LiBaGa2AlN4 (space group P42/m) | an estimate of Ce³⁺'s light (r²SCAN+U ΔSCF and a learned potential's force constants) | estimated Ce³⁺ Stokes shift: 0.09 eV | predicted full width at half maximum of each of the two Ce³⁺ emission sub-bands at room temperature: 126 meV
CaSn(PO₄)₂ (space group C2/m) | an estimate of Ce³⁺'s light (r²SCAN+U ΔSCF and a learned potential's force constants) | estimated Ce³⁺ Stokes shift: 0.16 eV | predicted full width at half maximum of each of the two Ce³⁺ emission sub-bands at room temperature: 163 meV
Ba3B2N4 (space group Pm-3m) | an estimate of Ce³⁺'s light (r²SCAN+U ΔSCF and a learned potential's force constants) | estimated Ce³⁺ Stokes shift: 0.20 eV | predicted full width at half maximum of each of the two Ce³⁺ emission sub-bands at room temperature: 191 meV